DFT results

V on Zr's site in Ag2Zr(SeO3)2F2 (Cmce) was studied in r2SCAN with HSE06 band edges, where its number of unpaired electrons in the +1 charge state equals 0.00, its number of unpaired electrons in the 0 charge state equals 1 and its number of unpaired electrons in the -1 charge state equals 2.
Within r2SCAN0, Fe2P2O7 (P21/c) is found to have a calculated band-gap energy of 5.3 eV.
Mg5OSe4 (Immm) was studied in HSE06, where its calculated band-gap energy equals 2.3 eV.
The O 1s core level of InVO4 (C2/m) (reference: IrO2, in space group 136) was studied in r²SCAN, where its binding energy relative to the valence band maximum equals 528.15 eV, its ΔBE equals -1.85 eV, its initial-state component of the XPS chemical shift equals -2.82 eV and its final-state screening contribution to the chemical shift equals 0.97 eV.
NaAmMo2O8 (I-4) was studied in r²SCAN, where its Am atomic magnetic moment μ(Am) equals 5.50 Bohr magnetons.
fluorite-type SnO₂ was studied in HSE06, where its E_form equals -1.4 eV per atom. When SnO2 (tetragonal, P42/mnm) is measured, the formation enthalpy is -577.6 kJ/mol (298.15 K).
Pr₂O₂Se (P3̄m1) (temperature: 600 K) was studied in r²SCAN, where its frequency at which the normalised accumulated lattice thermal conductivity reaches 50% equals 76 cm⁻¹ and its frequency at which the normalised accumulated lattice thermal conductivity reaches 90% equals 126 cm⁻¹.
MoIr3 (P63/mmc) (+2.4% biaxial strain in the (11-20) plane) was studied in PBEsol, where its cell volume per atom equals 15 Å^3/atom. When unstrained MoIr3 (P63/mmc) is measured, the volume is 14.29 Å³/atom (diffraction).